SeTeZn2 (R3m)
functional: PBEsol
remark: without LO-TO splitting
highest optical phonon frequency at Γ: 225 1/cm

AgCu2Mg3Y3 (P-62m)
functional: r2SCAN
PDOS(E_F) of yttrium 4d orbitals per eV per atom of Y: 1.41
PDOS(E_F) of copper 3d orbitals per eV per atom of Cu: 0.097
PDOS(E_F) of silver 4d orbitals per eV per atom of Ag: 0.038

AgNiSn (F-43m)
functional: r2SCAN
ΔH_f: 0.04 eV/atom

Ga8Rh3Y3 (Immm)
functional: r2SCAN
ΔH_f: -0.78 eV/atom

CaLaIn4 (Imm2), -2% uniaxial strain along [100]
functional: r2SCAN
distance from calcium to the furthest atom in its first coordination sphere: 3.477 Å
strain averaged over the two transverse directions: 0.665 %

ScHf5C6 (C2/m)
functional: r²SCAN+SOC
remark: doubtful: it includes the strain energy of another functional's geometry
ΔH_f: -1.04 eV/atom

PtRh3 (Pm-3m)
functional: r2SCAN
absorption cross section per particle volume (C_abs/V) for a small sphere immersed in water, 400 to 700 nm: 6.9 μm²/μm³
absorption cross section per particle volume (C_abs/V) for a small sphere immersed in water, 700 to 1350 nm: 1.4 μm²/μm³

La6S5Sn (C2/m)
functional: r²SCAN+rVV10
colour parameter L*: 60
color coordinate a*: 10
yellowness (b*): 4
chroma in the CIE L*a*b* colour space: 11

Ga2AsP(001) [zincblende (100)] deposited on GaP(100), lattice match 2
functional: HSE06
remark: not checked against measurements
valence band offset (Ga2AsP relative to GaP): 0.32 eV
conduction band offset (Ga2AsP relative to GaP): -0.13 eV

AsFeMg (P4/nmm)
functional: r2SCAN
ΔH_f: -0.41 eV/atom

BaPdSn2 (Cmcm)
functional: PET-MAD-S 1.6 (machine-learned potential)
lowest q = 0 optical phonon frequency ν_opt (minus sign if imaginary): 51.66 1/cm

C5H10N7NaO2 (P-1)
functional: r²SCAN+rVV10
elastic constant C45: -2.8 GPa
elastic constant C46: 1.1 GPa
elastic constant C56: -2.2 GPa

SSc (P6_3/mmc)
functional: r2SCAN
unscreened Drude ħω_p: 3.95 eV
smallest principal Drude plasma energy ħω_p: 3.49 eV
lowest plasmon frequency: 2.89 eV
width of the transparency window above the plasmon: 0.00 eV
plasmonic FOM (−Re ε/Im ε) at 633 nm: 0.70
solar absorptivity of the opaque material: 48 %

Cl5CsIn2Mn (I4/mcm)
functional: HSE06
size of the largest magnetic moment inside any manganese atomic sphere: 4.32 μB

CuAl2-type BFe2
functional: BEEF-vdW
ΔH_f: -0.28 eV/atom
experimental value: formation enthalpy -17 kcal/mol (298 K)

NiO3Se (Pnma)
functional: HSE06
size of the largest magnetic moment inside any nickel atomic sphere: 1.73 μB
experimental value: ordered moment 2.11 μB (perovskite, for Ni, 2.3 K, neutron powder diffraction)

P2S3 (P2_1/c)
functional: r²SCAN+rVV10
P–S nearest-neighbor distance: 2.12 Å

CsGe4K6NaSi4 (Pbca)
functional: HSE06
computed minimum vertical gap between the valence and conduction bands: 2.22 eV
computed E_g (with SOC): 2.20 eV

C5H6N6 (P2/c)
functional: HSE06
computed minimum vertical gap between the valence and conduction bands: 6.04 eV
computed E_g (with SOC): 6.04 eV

beta-Br2Sr (Fm-3m)
functional: r2SCAN
cell volume per atom: 33.8 Å³ per atom
experimental value: Br2Sr (P4/n): volume 32.22 Å³/atom (diffraction)

C8HCsN4O2 (P-1)
functional: r²SCAN+rVV10 and r²SCAN
Fröhlich electron-phonon coupling parameter for holes: 7.20
average longitudinal optical (LO) phonon energy: 24 meV

C24H8 (Cmc2_1)
functional: r²SCAN+rVV10
average volume of carbon atoms by Bader partitioning: 13.6 Å^3
average volume of hydrogen atoms by Bader partitioning: 6.4 Å^3

S3SeTeZn5 (R3m)
functional: r2SCAN
density: 4.778 g/cc
mean NN distance: 2.379 Å
unit-cell parameter a: 3.955 Å
lattice parameter c: 48.47 Å
avg. NN distance at the Zn site (4 neighbors): 2.426 Å

galena (PbS)
functional: HSE06
computed bandgap: 0.80 eV
experimental value: band gap 0.41 eV (powder, diffuse reflectance)

GaGeO3 (C2/c)
functional: r2SCAN
net magnetization: 0.00 μ_B/atom

CdO48Pb15Zr16 (Imm2)
functional: HSE06
ΔH_f: -2.53 eV/atom

C24H12Cl4N4O2S8 (P-1), at p = 3 GPa
functional: r²SCAN+D3(BJ)
distance from sulfur to the furthest atom in its first coordination sphere: 1.740 Å
volume strain ε_V: -11.94 %

C13H7Cl3O3 (P-1)
functional: r²SCAN+rVV10
chlorine 3p occupation number per atom: 5.0
Cl 3p-band center vs. VBM (occupied states): -3.48 eV

EuBiO2F (P21/m)
functional: r2SCAN
europium 5d occupation number per atom: 0.8
Eu 5d-band center vs. E_F (occupied states): -5.65 eV
europium 4f occupation number per atom: 6.6
Eu 4f-band center vs. E_F (occupied states): -0.55 eV
bismuth 6s occupation number per atom: 1.7
Bi 6s-band center vs. E_F (occupied states): -11.01 eV

Ag2O2Pd (Immm), p-type transport
functional: r²SCAN+SOC
remark: The undoped crystal's own electrons and holes change the coefficient by 10 μV/K or more up to 10¹⁸ per cm³ at 300 K, up to 10²⁰ at 600 K and up to 10²⁰ at 900 K, and the second set's often at heavier doping and lower temperature too. Those values, of which some even have their sign reversed, hang on the gap, and on giving electrons and holes the same relaxation time. r2SCAN usually makes a gap too narrow. HSE06 gives these bands a gap of 1.10 eV
Seebeck coefficient at 300 K and a carrier concentration of 1e+18 cm⁻³: 476 uV/K
Seebeck coefficient at 300 K and a carrier concentration of 1e+19 cm⁻³: 391 uV/K
Seebeck coefficient at 300 K and a carrier concentration of 1e+20 cm⁻³: 200 uV/K
Seebeck coefficient at 300 K and a carrier concentration of 1e+21 cm⁻³: 67 uV/K

Mo5Ta6V (Immm)
functional: r2SCAN
total DOS at the Fermi energy calculated with SOC: 0.63 per eV per atom

Ba2PSbZn (P2_1/m)
functional: r2SCAN
m_h* (Fröhlich model): 0.33 mₑ
electron effective mass in the Fröhlich model: 0.61 mₑ